compound & symmetry & case & measured & method & remark & result \\
\hline
MgSb$_{2}$Se$_{4}$ & C2/m & - & - & r2SCAN+rVV10 & - & magnesium electric field gradient (V$_{zz}$) -0.101 ×10²¹ V/m²; EFG asymmetry parameter η at the Mg site 0.72; modulus of the magnesium nuclear quadrupole coupling e²Qq/h 0.485 MHz; position of the highest-frequency peak in the magnesium NQR spectrum 0.135 MHz; antimony electric field gradient (V$_{zz}$) -15.2 ×10²¹ V/m²; EFG asymmetry parameter η at the Sb site 0.04 \\
Ba$_{5}$TeSe$_{4}$ & Immm & - & - & r2SCAN+rVV10 & - & rms vibrational amplitude of Ba in the a direction at 298 K 0.104 angstrom; root-mean-square displacement of barium atoms along b at 298 K 0.108 angstrom; rms vibrational amplitude of barium in the c direction at 298 K 0.105 angstrom; rms vibrational amplitude of Te in the a direction at 298 K 0.110 angstrom; root-mean-square displacement of tellurium atoms along b at 298 K 0.099 angstrom; rms vibrational amplitude of tellurium in the c direction at 298 K 0.107 angstrom \\
(101) Zn$_{2}$SnGeN$_{4}$ surface & I$\bar{4}$ & half a layer of Zn termination above N and Zn, from the bulk band edges & - & DFT-r2SCAN & - & surface IP 6.09 eV \\
DyCu4Au & F-43m & - & - & DFT-r2SCAN & - & single-crystal elastic constant C11 199 GPa; single-crystal elastic constant C12 102 GPa; single-crystal elastic constant C44 42.4 GPa \\
Ba$_{2}$CaTaO$_{6}$ & C2/m & - & - & MS1 & - & average volume per atom 15.6 Å3/atom \\
K$_{2}$HgBr$_{2}$Cl$_{2}$ & Pbam & - & - & r2SCAN+rVV10 & - & electron band mass 0.51 m_e \\
(001) BaIn$_{4}$ surface & I4/mmm & In termination above 2 In & - & DFT-r2SCAN & - & work function 4.13 eV \\
Zr$_{2}$TiSiO$_{8}$ & Pm & - & - & DFT-HSE06 & - & formation enthalpy -3.10 eV/atom \\
(010) Ta$_{4}$W$_{3}$Ru surface & Pmmm & - & - & DFT-r2SCAN & - & surface energy per unit area 3.09 J/m² \\
trigonal TiS$_{2}$(0001) covered by cubic HoTe(100) & - & - & - & r2SCAN+rVV10 & - & shortest interatomic distance across the interface 2.55 angstrom; interfacial dipole -2.51 eV \\
Mg$_{2}$In & Cmmm & - & - & DFT-r2SCAN & - & net spin moment 0.00 μ_B/atom \\
RhSb$_{3}$S$_{8}$ & R$\bar{3}$m & - & - & r2SCAN+rVV10 & - & bulk modulus K 39 GPa \\
MgZnTeSe & R3m & - & - & r2SCAN+rVV10 & - & average QTAIM charge of Mg 1.64 e; average QTAIM charge of Zn 0.65 e; average QTAIM charge of Te -0.85 e; average QTAIM charge of Se -1.44 e \\
Y$_{2}$Rh$_{4}$SnGe$_{3}$ & P$\bar{4}$m2 & - & - & DFT-r2SCAN & - & plasma energy 4.17 eV; rms Fermi velocity ⟨v_F²⟩^(1/2) 4.94 ×10⁵ m/s; ρλ 14.8 ×10⁻¹⁶ Ω m²; plasma frequency along the direction where it is lowest 3.47 eV; maximum plasma frequency 4.48 eV; resistivity–mean free path product along the best axis 13.0 ×10⁻¹⁶ Ω m² \\
CoNi15Zn4 & P4/mmm & - & - & DFT-r2SCAN & - & cobalt electric field gradient (V$_{zz}$) 3.27 ×10²¹ V/m²; EFG asymmetry parameter η at the Co site 0.00; modulus of the cobalt nuclear quadrupole coupling e²Qq/h 33.2 MHz; position of the highest-frequency peak in the cobalt NQR spectrum 7.12 MHz \\
Hf4SSe6Te & Cm & neutral Te-on-Se antisite (site 4 of 6), 36-atom cell & - & r2SCAN+D3(BJ) & - & mean outward NN displacement Δr around the defect 0.046 angstrom; max. displacement of host atoms 0.048 angstrom \\
Sc$_{4}$RhZnGa$_{2}$ & R$\bar{3}$m & - & - & DFT-r2SCAN & - & distance between the nearest scandium and rhodium atoms 2.79 angstrom; distance between the nearest scandium and gallium atoms 2.83 angstrom; distance between the nearest scandium and zinc atoms 2.89 angstrom \\
FeIr$_{2}$ & C2/m & - & - & DFT-r2SCAN & metallic, and in good metals electrons carry most of the heat & ratio of bulk to shear moduli (K/G) 1.92; longitudinal speed of sound 5.15 km/s; S-wave velocity V$_{S}$ 2.86 km/s; average sound velocity 3.18 km/s; T$_{D}$ 397 K; minimum phonon thermal conductivity 1.1 W/(m K) \\
CaV$_{2}$O$_{6}$ & C2/m & - & highest zone-centre phonon 958 cm⁻¹ (powder, Raman spectroscopy) & DFT-r2SCAN & - & maximum phonon frequency ω$_{max}$ at the Gamma point (no NAC) 1001 cm^-1; Raman scattering efficiency of the strongest peak in the 700–1400 cm⁻¹ range 328.4 10⁻⁹ per cm and steradian; area of the most intense Raman band in the 700–1400 cm⁻¹ range as a percentage of the full-spectrum area 14 %; Raman efficiency summed over all non-longitudinal modes between 700 and 1400 cm⁻¹ 673.5 10⁻⁹ per cm and steradian \\
(110) Cu$_{2}$CdSiSe$_{4}$ surface & Pmn2$_{1}$ & CdSe termination above CuSe, from the bulk band edges & - & DFT-HSE06 & - & CBM depth below vacuum 3.81 eV \\
amorphous As29Sb22Se30Te19 & - & - & - & r2SCAN+rVV10 & a learned potential made the glass; its conductivities tend to be high & Cahill-Pohl minimum thermal conductivity at room temperature 0.26 W/(m K); Cahill-Pohl minimum thermal conductivity at high temperature 0.26 W/(m K); compressional wave velocity 2.25 km/s; S-wave velocity 1.20 km/s \\
Ti$_{4}$V$_{2}$C$_{3}$S$_{3}$ & C2/c & - & - & DFT-r2SCAN & - & maximum spin moment within an atomic sphere 0.34 μ_B \\
BeAlCrO4 & Pnma & temperature: 600 & - & r2SCAN+U & without scattering by spins & lattice thermal conductivity along the most conductive direction at 600 K (BTE, r2SCAN+U) 19.46 W/(m K); average lattice thermal conductivity of the isotopically pure crystal at 600 K (BTE, r2SCAN+U) 17.73 W/(m K); κ$_{L}$ along a at 600 K (BTE, r2SCAN+U) 14.26 W/(m K); lattice thermal conductivity along the b axis at 600 K (BTE, r2SCAN+U) 19.46 W/(m K); c-axis lattice thermal conductivity at 600 K from the Boltzmann transport equation with r2SCAN+U 19.09 W/(m K) \\
Mg2Ga4Sn & I4/mmm & - & - & r2SCAN, for the best-conducting or the mean polarisation & - & E$_{pl}$ of the lowest plasmon mode (best-conducting or average polarization) 13.55 eV \\